{"compound": "Ga2B2P3Sb", "space_group": "R3m, #160", "system": "under biaxial strain of +4.5% in the (0001) plane, other dimensions fixed", "method": "TASK", "calculated VBM–CBM gap [eV]": 0.5}
{"compound": "YAg(SO4)2", "space_group": "R-3, #148", "method": "HSE06 hybrid DFT", "calculated VBM–CBM gap [eV]": 5.7}
{"compound": "C22H14Cl2F4N6O2Zn", "space_group": "C2", "method": "r²SCAN+rVV10", "calculated VBM–CBM gap [eV]": 2.5}
{"compound": "RhGe13Si17P", "space_group": "Pm", "method": "HSE06 hybrid DFT", "calculated VBM–CBM gap [eV]": 0.0}
{"compound": "Y6ZnSi2S14", "space_group": "P3", "method": "HSE06 hybrid DFT", "calculated VBM–CBM gap [eV]": 3.1}
{"compound": "C4H11BBrF4N", "space_group": "P21/m, #11", "method": "HSE06 hybrid DFT", "calculated VBM–CBM gap [eV]": 6.7}
{"compound": "Ga3AlAsSb3", "space_group": "Pmm2", "system": "+1.2% biaxial strain in the (100) plane", "method": "SCAN0", "calculated VBM–CBM gap [eV]": 1.3}
{"compound": "Cu3Au-type Mn3Ge", "system": "(001) in-plane biaxial strain of -1%", "method": "LAK", "calculated VBM–CBM gap [eV]": 0.0, "measured": "unstrained Mn3Ge (phase not stated): band gap = 0 eV (a metal, no gap)"}
{"compound": "Mg4CdTe5", "space_group": "I-4, #82", "method": "r²SCAN+rVV10", "calculated VBM–CBM gap [eV]": 2.7}
{"compound": "SiGe3N4O2", "space_group": "P1, #1", "method": "BLYP", "calculated VBM–CBM gap [eV]": 3.4}
{"compound": "LaGaSb2", "space_group": "C2221, #20", "method": "r²SCAN+rVV10", "calculated VBM–CBM gap [eV]": 0.0}
{"compound": "Os4Al7Ge", "space_group": "P4mm, #99", "method": "r2SCAN meta-GGA", "calculated VBM–CBM gap [eV]": 0.0}
{"compound": "NaLiTi2S4", "space_group": "P21/m, #11", "system": "(2,2) superlattice", "method": "HISS", "calculated VBM–CBM gap [eV]": 0.0}
{"compound": "Ga2S3", "space_group": "I41md, #109", "method": "GW (G₀W₀@r²SCAN)", "calculated VBM–CBM gap [eV]": 4.3, "measured": "Ga2S3 (α): band gap = 3.42 eV (77 K, transmission and reflectivity)"}
{"compound": "FrGeF5", "space_group": "Imma, #74", "method": "HSE06 hybrid DFT", "calculated VBM–CBM gap [eV]": 7.7}
{"compound": "CuAu-ordered CuInS2", "space_group": "P-4m2, #115", "method": "HSE06 hybrid DFT", "calculated VBM–CBM gap [eV]": 1.1, "measured": "CuInS2 (chalcopyrite, I-42d): band gap = 1.53 eV (300 K)"}
{"compound": "Ba4Mg4AlGa3", "space_group": "I4mm, #107", "system": "under uniaxial strain of +0.75% in the [110] direction", "method": "HSE06 hybrid DFT", "calculated VBM–CBM gap [eV]": 0.0}
{"compound": "Sn6Si3Ge", "space_group": "R3m, #160", "system": "under 6 GPa", "method": "PBE0", "calculated VBM–CBM gap [eV]": 1.0}
{"compound": "Si2Se3O", "space_group": "C2", "method": "HSE06 hybrid DFT", "calculated VBM–CBM gap [eV]": 3.5}
{"compound": "Pd3InSn2", "space_group": "Cmcm", "method": "r2SCAN meta-GGA", "calculated VBM–CBM gap [eV]": 0.0}
{"compound": "CsSbTeSe3", "space_group": "P-1, #2", "method": "HSE06 hybrid DFT", "calculated VBM–CBM gap [eV]": 1.5}
{"compound": "ZrTiGe2", "space_group": "P2/m, #10", "method": "HSE06 hybrid DFT", "calculated VBM–CBM gap [eV]": 0.0}
{"compound": "V6MoFe", "space_group": "P4/mmm, #123", "method": "r2SCAN meta-GGA", "calculated VBM–CBM gap [eV]": 0.0}
{"compound": "BaGa2TiO6", "space_group": "C2/c, #15", "method": "HSE06 hybrid DFT", "calculated VBM–CBM gap [eV]": 4.8}
{"compound": "ZnMnTe2", "space_group": "P-4m2, #115", "method": "HSE06 hybrid DFT", "calculated VBM–CBM gap [eV]": 2.6, "measured": "ZnMnTe2 (alloy, F-43m): optical gap = 2.0 eV (UV-vis-NIR absorption edge)"}
{"compound": "Sr2ZnTe2F2", "space_group": "P-4m2, #115", "method": "RS-DDH", "calculated VBM–CBM gap [eV]": 3.0}
{"compound": "Ra2CeNbO6", "space_group": "C2/m, #12", "method": "r²SCAN+U", "calculated VBM–CBM gap [eV]": 0.5}
{"compound": "Cd5SSe3Te", "space_group": "R3m, #160", "method": "r2SCAN meta-GGA", "calculated VBM–CBM gap [eV]": 0.4}
{"compound": "V9O22", "space_group": "P21, #4", "method": "HSE06 hybrid DFT", "calculated VBM–CBM gap [eV]": 1.9}
{"compound": "SrC2-II", "space_group": "C2/c, #15", "method": "r2SCAN meta-GGA", "calculated VBM–CBM gap [eV]": 2.5}
{"compound": "Pb4MgS3Se2", "space_group": "I4mm", "system": "+1.5% shear strain between [100] and [001]", "method": "SCAN+rVV10", "remark": "doubtful: the cells may differ in a second way, such as a distortion that only some of them made, so their differences needn't come from the stated change", "calculated VBM–CBM gap [eV]": 0.9}
{"compound": "AgAsS", "space_group": "Pnma, #62", "method": "HSE06 hybrid DFT", "calculated VBM–CBM gap [eV]": 0.6}